DFT-r2SCAN run on C14 Laves phase Re2Sm finished: atomic volume = 19.1 Å3/atom
DFT-r2SCAN run on La2AgSn2 (P4/mbm) finished: atomic volume = 29.2 Å3/atom
DFT-PBEsol run on beta-MoB (Cmcm), +0.5% biaxial strain in the (010) plane finished: atomic volume = 10.2 Å3/atom [experiment: unstrained MoB (I41/amd): volume = 10.23 Å³/atom (diffraction)]
DFT (LDA) run on Zr-Zn-Ga compound Zr2Zn3Ga (Pmm2, No. 25) finished: atomic volume = 16.2 Å3/atom
DFT-r2SCAN run on Ba-Sr-Au compound Ba4Sr2Au (C2/m, No. 12) finished: atomic volume = 56.6 Å3/atom
MACE-MPA-0 (machine-learned potential) run on CGe5Si10 (P3m1, No. 156) finished: atomic volume = 20.2 Å3/atom
HSE12s run on Pd2InHf (Cmmm) finished: atomic volume = 18.2 Å3/atom
HSE06+D3 run on CaPS3 (R-3, No. 148) finished: atomic volume = 24.3 Å3/atom